Within HSE, hcp Cr is found to have a density of states within about 0.2 eV of the Fermi level of 0.621 states/eV per atom, a mean Fermi velocity of 6.511 10⁵ m/s and an energy relative to the bcc structure of 554.7 meV/atom.
LuScZnIn (I4/mmm) (+3% biaxial strain parallel to (110), zero out-of-plane strain) was studied in HSE, where its density of states within about 0.2 eV of the Fermi level equals 0.550 states/eV per atom, its energy relative to the unstrained cell equals 17.52 meV/atom and its mean in-plane stress, positive in tension equals 3.952 GPa.
The (001) surface of CoNi (C2/m) (15.1 Å film) was studied in vdW-DF-cx, where its density of states within about 0.2 eV of the Fermi level equals 1.139 states/eV per atom, its spin polarisation near the Fermi level equals -72.92 % and its largest spin moment on one atom equals 1.711 μB.
Within GGA-PBEsol, PdCo3GeSi3 (R3) (at 10 GPa) is found to have a density of states within about 0.2 eV of the Fermi level of 0.425 states/eV per atom.
Sc3Ti2N4 (R-3m) (lattice parameters set to Sc3Zr2N4 values) was studied in GGA-PBEsol, where its density of states within about 0.2 eV of the Fermi level equals 0.453 states/eV per atom.
MnCo3 (R-3m) was studied in optB86b-vdW, where its density of states within about 0.2 eV of the Fermi level equals 1.723 states/eV per atom, its mean Fermi velocity equals 2.083 10⁵ m/s, its spin polarisation near the Fermi level equals -17.56 % and its largest spin moment on one atom equals 1.801 μB. Experiment gives Co0.75Mn0.25 (alloy, Fm-3m) an ordered moment of 0.6 μB (for Co, average moment).
Within WC, B1 CrC (ε_biax = -2% in the (001) plane) is found to have a density of states within about 0.2 eV of the Fermi level of 1.014 states/eV per atom and a mean Fermi velocity of 3.224 10⁵ m/s.
Within r²SCAN, Hg2MgSSe2 (P-3m1) is found to have a density of states within about 0.2 eV of the Fermi level of 0.356 states/eV per atom.
Within BEEF-vdW, VRe (Pm-3m) is found to have a density of states within about 0.2 eV of the Fermi level of 0.489 states/eV per atom, a mean Fermi velocity of 5.078 10⁵ m/s, a Drude plasma energy (mean over directions) of 5.480 eV and a resistivity times mean free path, ρλ (mean over directions) of 9.884 10⁻¹⁶ Ω m².
Ba3NaMg4 (P4/mmm) (lattice parameters set to Ba3SrMg4 values) was studied in r²SCAN, where its density of states within about 0.2 eV of the Fermi level equals 0.883 states/eV per atom.
Within DFT-LDA, TiTa2CN2 (P-3m1) is found to have a density of states within about 0.2 eV of the Fermi level of 0.435 states/eV per atom.
Within r²SCAN, the (11-20) surface of IrRhZn4Si2 (P-6m2) (film thickness 4.0 Å) is found to have a density of states within about 0.2 eV of the Fermi level of 0.566 states/eV per atom.
Within r²SCAN+SOC, YRhPt (Imma) (lattice parameters set to LaRhPt values) is found to have a density of states within about 0.2 eV of the Fermi level of 0.838 states/eV per atom.
A 2D form of TiS2 (P63mc) (1 monolayer) was studied in DFT-LDA, where its density of states within about 0.2 eV of the Fermi level equals 0.214 states/eV per atom.
CuSnAs2 (I-42d) was studied in r²SCAN, where its density of states within about 0.2 eV of the Fermi level equals 0.505 states/eV per atom.
Within OFR2, Pb2ZnOsO6 (I4/m) is found to have a density of states within about 0.2 eV of the Fermi level of 0.385 states/eV per atom, a spin polarisation near the Fermi level of 66.56 % and a largest spin moment on one atom of 1.250 μB.
Within GGA-PBEsol, Ta3Ir (Pm-3n) is found to have a density of states within about 0.2 eV of the Fermi level of 0.442 states/eV per atom, a shear modulus (Hill average) of 131.2 GPa, a Young's modulus (Hill average) of 337.4 GPa, an elastic constant C11 of 524.3 GPa, an elastic constant C12 of 131.1 GPa and an elastic constant C44 of 99.57 GPa.
PtPd3 (P-6m2) (on the lattice of PtAu3) was studied in DFT-LDA, where its density of states within about 0.2 eV of the Fermi level equals 2.552 states/eV per atom and its mean Fermi velocity equals 2.180 10⁵ m/s.
Ag2PbS2Te (Imm2) was studied in SCAN, where its density of states within about 0.2 eV of the Fermi level equals 0.097 states/eV per atom.
Within HISS, the (100) surface of LaNiRuGe2 (I-4m2) (10.2 Å film) is found to have a density of states within about 0.2 eV of the Fermi level of 0.253 states/eV per atom.
Cr2Ni (Fd-3m) (lattice parameters set to Cr2Ir values) was studied in AM05, where its density of states within about 0.2 eV of the Fermi level equals 1.061 states/eV per atom and its largest spin moment on one atom equals 0.000 μB.
Ta7Co (Pm-3) was studied in vdW-DF-cx, where its density of states within about 0.2 eV of the Fermi level equals 1.003 states/eV per atom.
Within GGA-PBEsol, Ru3Co4Ni (Pm) is found to have a density of states within about 0.2 eV of the Fermi level of 1.365 states/eV per atom, a spin polarisation near the Fermi level of -19.60 % and a largest spin moment on one atom of 1.435 μB.
Mo5Pt3 (Cmmm) was studied in r²SCAN, where its density of states within about 0.2 eV of the Fermi level equals 0.689 states/eV per atom.
Within HSE, the (110) surface of La3IrAu (Cmcm) (film thickness 11.9 Å) is found to have a density of states within about 0.2 eV of the Fermi level of 0.751 states/eV per atom.
ScZn5 (F-43m) was studied in HSE, where its density of states within about 0.2 eV of the Fermi level equals 0.345 states/eV per atom, its elastic constant C11 equals 72.79 GPa, its elastic constant C12 equals 78.81 GPa and its elastic constant C44 equals 44.88 GPa.
Pd3Au (I4/mmm) (ε_biax = -0.75% in the (100) plane) was studied in HSE, where its density of states within about 0.2 eV of the Fermi level equals 0.954 states/eV per atom, its mean Fermi velocity equals 3.772 10⁵ m/s, its energy relative to the unstrained cell equals 0.244 meV/atom and its mean in-plane stress, positive in tension equals 0.089 GPa.
IrCo2GeSi2 (P4mm) was studied in DFT-LDA, where its density of states within about 0.2 eV of the Fermi level equals 0.639 states/eV per atom.
Y2Ru2Zn (Immm) (+3.6% [010]/[100] shear strain) was studied in r²SCAN, where its density of states within about 0.2 eV of the Fermi level equals 0.808 states/eV per atom, its energy relative to the unstrained cell equals 3.458 meV/atom and its shear stress equals 1.585 GPa.
The (100) surface of BaMg2Ge2 (I4/mmm) (film thickness 6.9 Å) was studied in r²SCAN+SOC, where its density of states within about 0.2 eV of the Fermi level equals 0.489 states/eV per atom.
Within vdW-DF3-opt1, La3Zn2Ga4 (C2/m) is found to have a density of states within about 0.2 eV of the Fermi level of 0.639 states/eV per atom.
Within AM05, AuIn2 (Fm-3m) (under uniaxial strain of -1.6% in the [111] direction) is found to have a density of states within about 0.2 eV of the Fermi level of 0.343 states/eV per atom, a mean Fermi velocity of 11.84 10⁵ m/s, an energy relative to the unstrained cell of 1.159 meV/atom and a uniaxial stress, positive in tension of -1.158 GPa.